According to DFT-PBEsol, orthorhombic GaIrRuCa2Si (Pmm2) (remark: without LO-TO splitting) has a highest phonon wavenumber at q = 0 (without LO–TO splitting) of 362 1/cm.
According to DFT-PBEsol, tetragonal B2PSb (P-4m2) (remark: without LO-TO splitting) has a highest phonon wavenumber at q = 0 (without LO–TO splitting) of 704 1/cm.
At the DFT-PBEsol level, trigonal ZnBeSe2 (P3m1) (under uniaxial strain of -4.5% in the [0001] direction) (remark: without LO-TO splitting) shows a highest phonon wavenumber at q = 0 (without LO–TO splitting) of 534 1/cm.
At the PET-OMat-S (machine-learned potential) level, cubic Pd12Cr (Im-3) (remark: not the ground state; without LO-TO splitting) shows a highest phonon wavenumber at q = 0 (without LO–TO splitting) of 212 1/cm.
According to r2SCAN+U, trigonal Fe3Ba3SbSi2O14 (P321) (remark: without LO-TO splitting) has a highest phonon wavenumber at q = 0 (without LO–TO splitting) of 987 1/cm.
According to HSEsol, Ti2ZnGa (P4/mmm) (remark: without LO-TO splitting) has a highest phonon wavenumber at q = 0 (without LO–TO splitting) of 337 1/cm.
According to MACE-MPA-0+D3(BJ) (machine-learned potential), triclinic C10H20N6NiO8S2 (P-1) (remark: without LO-TO splitting) has a highest phonon wavenumber at q = 0 (without LO–TO splitting) of 3299 1/cm.
According to DFT-r2SCAN, CaAgF5 (P-1) (remark: has imaginary modes; without LO-TO splitting) has a highest phonon wavenumber at q = 0 (without LO–TO splitting) of 598 1/cm.
According to DFT-HSE06, monoclinic BiSc6As2Se3 (C2/m) (remark: without LO-TO splitting) has a highest phonon wavenumber at q = 0 (without LO–TO splitting) of 296 1/cm.
According to GFN1-xTB (tight binding), monoclinic ordered Sn0.125Si0.875 (Cm) (under biaxial strain of -1.6% in the (001) plane) (remark: without LO-TO splitting) has a highest phonon wavenumber at q = 0 (without LO–TO splitting) of 483 1/cm.
According to DFT-r2SCAN, rock-salt HgSe (Fm-3m) (remark: has imaginary modes; without LO-TO splitting) has a highest phonon wavenumber at q = 0 (without LO–TO splitting) of 90 1/cm. Experiment gives HgSe (F-43m) a highest zone-centre phonon of 133 cm⁻¹ (90 K, Raman scattering).
At the PET-OMat-S (machine-learned potential) level, tetragonal TiZnN2 (I-42d) (remark: without LO-TO splitting) shows a highest phonon wavenumber at q = 0 (without LO–TO splitting) of 740 1/cm.
At the PBEsol+U level, monoclinic perovskite VLaO3 (remark: without LO-TO splitting) shows a highest phonon wavenumber at q = 0 (without LO–TO splitting) of 670 1/cm.
According to PET-OMat-S (machine-learned potential), tetragonal GaRhV2 (I4/mmm) (remark: without LO-TO splitting) has a highest phonon wavenumber at q = 0 (without LO–TO splitting) of 291 1/cm.
According to MACE-MPA-0+D3(BJ) (machine-learned potential), rhombohedral LaLiS2 (R-3m) (remark: without LO-TO splitting) has a highest phonon wavenumber at q = 0 (without LO–TO splitting) of 273 1/cm.
According to DFT (LDA), tetragonal Al2CuLiS4 (I-4) (remark: without LO-TO splitting) has a highest phonon wavenumber at q = 0 (without LO–TO splitting) of 442 1/cm.
According to DFT-r2SCAN, rhombohedral Sc2C3N6 (R-3c) (remark: without LO-TO splitting) has a highest phonon wavenumber at q = 0 (without LO–TO splitting) of 2275 1/cm.
At the PET-OMat-S (machine-learned potential) level, CoNi2Cd3 (P4/mmm) (remark: without LO-TO splitting) shows a highest phonon wavenumber at q = 0 (without LO–TO splitting) of 200 1/cm.
According to DFT-HSE06, tetragonal Cu2YMg2 (I4/mmm) (at the lattice parameters of Mg2YPd2) (remark: without LO-TO splitting) has a highest phonon wavenumber at q = 0 (without LO–TO splitting) of 325 1/cm.
According to DFT-r2SCAN, triclinic GaAlCdSe3Te (P1) (remark: without LO-TO splitting) has a highest phonon wavenumber at q = 0 (without LO–TO splitting) of 356 1/cm.
At the PET-OMAD-S (machine-learned potential) level, WNi4 (I4/m) (+2.4% uniaxial strain along [110], other dimensions held) (remark: without LO-TO splitting) shows a highest phonon wavenumber at q = 0 (without LO–TO splitting) of 248 1/cm.
At the DFT-r2SCAN level, trigonal TaSi2C3 (P3m1) (remark: without LO-TO splitting) shows a highest phonon wavenumber at q = 0 (without LO–TO splitting) of 801 1/cm.
At the PET-MAD, harmonic, on a structure that the potential relaxed and DFT didn't level, cubic CoSb3 (Im-3) (remark: without LO-TO splitting) shows a highest phonon wavenumber at q = 0 (without LO–TO splitting) of 263 1/cm. Experimentally, it has a highest zone-centre phonon of 275 cm⁻¹ (infrared reflectivity).
At the DFT-PBEsol level, In3S4 (P-43m) (remark: without LO-TO splitting) shows a highest phonon wavenumber at q = 0 (without LO–TO splitting) of 270 1/cm.
According to r2SCAN+U, Ruddlesden–Popper Ti3Gd2Na2O10 (remark: without LO-TO splitting) has a highest phonon wavenumber at q = 0 (without LO–TO splitting) of 896 1/cm.
According to rVV10, CdHg3O4 (Pm) (-2% biaxial strain in the (010) plane) (remark: without LO-TO splitting) has a highest phonon wavenumber at q = 0 (without LO–TO splitting) of 547 1/cm.
According to SOGGA, rhombohedral Ga5N2As3 (R3m) (P = 12 GPa) (remark: without LO-TO splitting) has a highest phonon wavenumber at q = 0 (without LO–TO splitting) of 651 1/cm.
At the r2SCAN+D3(BJ) level, orthorhombic GeAsSe (Pnna) (under biaxial strain of -3% in the (001) plane) (remark: without LO-TO splitting) shows a highest phonon wavenumber at q = 0 (without LO–TO splitting) of 337 1/cm.
According to r2SCAN+rVV10, orthorhombic B4P3N (Imm2) (remark: without LO-TO splitting) has a highest phonon wavenumber at q = 0 (without LO–TO splitting) of 1175 1/cm.
At the DFT-r2SCAN level, tetragonal Zn2Cu2Ca (I4/mmm) (remark: without LO-TO splitting) shows a highest phonon wavenumber at q = 0 (without LO–TO splitting) of 214 1/cm.
At the DFT-PBEsol level, defect pyrochlore TaNaO3 (remark: without LO-TO splitting) shows a highest phonon wavenumber at q = 0 (without LO–TO splitting) of 894 1/cm.
At the SevenNet-0 (machine-learned potential) level, In3GaAl2Sb6 (Pmm2) (remark: without LO-TO splitting) shows a highest phonon wavenumber at q = 0 (without LO–TO splitting) of 280 1/cm.